We ran r2SCAN on Sr3CaSn4O12 (space group Pm) (remark: without LO-TO splitting) and found that its maximum zone-center phonon frequency (no LO-TO splitting) is 744 cm⁻¹.
Experimentally, NiNb2O6 (columbite, orthorhombic, Pbcn) has a highest zone-centre phonon of 882 cm⁻¹ (powder, 300 K, micro-Raman). When NiNb2O6 (nickel niobate) (space group P21/c) is calculated with r2SCAN+U (remark: without LO-TO splitting), the maximum zone-center phonon frequency (no LO-TO splitting) is 864 cm⁻¹.
When CaYbH2Cl2 (space group P4mm) is calculated with r2SCAN (remark: without LO-TO splitting), the maximum zone-center phonon frequency (no LO-TO splitting) is 1045 cm⁻¹.
When AuCrF6 (space group R-3) is calculated with r2SCAN+U (remark: without LO-TO splitting), the maximum zone-center phonon frequency (no LO-TO splitting) is 507 cm⁻¹.
When GeSnSSe (space group R-3m) is calculated with PBEsol (remark: without LO-TO splitting), the maximum zone-center phonon frequency (no LO-TO splitting) is 233 cm⁻¹.
We ran r2SCAN on Pb4ZnBeSi4O14 (space group P-4) (remark: without LO-TO splitting) and found that its maximum zone-center phonon frequency (no LO-TO splitting) is 1031 cm⁻¹.
When La2Zr2O5S2 (space group I4/mmm) (at a pressure of 6 GPa) is calculated with HSE06 (remark: without LO-TO splitting), the maximum zone-center phonon frequency (no LO-TO splitting) is 886 cm⁻¹.
When CaZrTiPt2 (space group I-4m2) is calculated with PET-OMAD-S (machine-learned potential) (remark: without LO-TO splitting), the maximum zone-center phonon frequency (no LO-TO splitting) is 259 cm⁻¹.
We ran MACE-MPA-0 (machine-learned potential) on Ta2Ag3 (space group I4/mmm) (remark: without LO-TO splitting) and found that its maximum zone-center phonon frequency (no LO-TO splitting) is 151 cm⁻¹.
When Cd6Ni (space group R-3) is calculated with HSE12s (remark: without LO-TO splitting), the maximum zone-center phonon frequency (no LO-TO splitting) is 146 cm⁻¹.
When Fr2Ag3Cl5 (space group C2/m) is calculated with PBEsol (remark: without LO-TO splitting), the maximum zone-center phonon frequency (no LO-TO splitting) is 212 cm⁻¹.
We ran PET-OMat-S (machine-learned potential) on Mg4PtPd2Ag (space group R-3m) (remark: without LO-TO splitting) and found that its maximum zone-center phonon frequency (no LO-TO splitting) is 274 cm⁻¹.